Calculated properties

Compound, Symmetry, System, Method, Volume [Å³/atom], experiment
CuIrNi2Al4, Pmm2, -, MACE-MPA-0 (machine-learned potential), 12.7, -
BiAlO3, P4mm, at p = 5 GPa, PET-MAD-S 1.6 (machine-learned potential), 10.7, -
Tl3Bi2UTe6, C2/m, -, r²SCAN+rVV10, 35.3, -
ScInGaN3, P3m1, -, DFT (PBEsol), 11.1, -
Ca2Sc3Ge4, Pnma, -, r2SCAN meta-GGA, 21.7, -
InAl3P3Bi, P3m1, -, DFT (PBEsol), 24.1, -
Ru8PdZn7Sb8, Fm-3m, -, r²SCAN+rVV10, 17.7, -
Zr2Ni2Sn, Cmmm, -, r2SCAN meta-GGA, 17.5, Zr2Ni2Sn (P4/mbm): volume = 17.05 Å³/atom (diffraction)
FeCoPt2, Pmmm, -, EAM (force field), 12.8, -
Mg15Zn8GeSe16S8, P1, -, r²SCANh, 24.0, -
YTe2, Immm, -, r²SCAN+rVV10, 30.4, -
In4Al2NAs5, P3m1, -, DFT (PBEsol), 24.0, -
GdGaAl3, Fmm2, -, r2SCAN meta-GGA, 19.5, -
bismuth oxytelluride (Bi2O2Te), I4/mmm, -, MACE-MPA-0 (machine-learned potential), 20.6, -
NiGeIrO6, P312, -, r²SCAN+U, 10.3, -
VRu2Ir, Imm2, -, r2SCAN meta-GGA, 13.6, -
SnSb2Se2Te2, I-4m2, -, DFT (PBEsol), 29.2, -
Hf2MnN, Cmcm, -, HSE06 hybrid DFT, 15.8, -
Ag2InBr8, C2/m, -, r²SCAN+rVV10, 31.6, -
Mg3ZnSe4, R-3m, -, DFT (PBEsol), 19.8, -
InGa6As5Sb2, Imm2, "(001) biaxial strain, ε = +1%", HSEsol, 24.9, -
Ba2MnPt4Sb3, P-4m2, -, r2SCAN meta-GGA, 23.6, -
LiIrTe2, P63/mmc, -, vdW-DF3-opt2, 24.4, -
ordered InP0.5As0.5, Pm, "(100) biaxial strain, ε = +1.5%", DFT (PBEsol), 27.2, -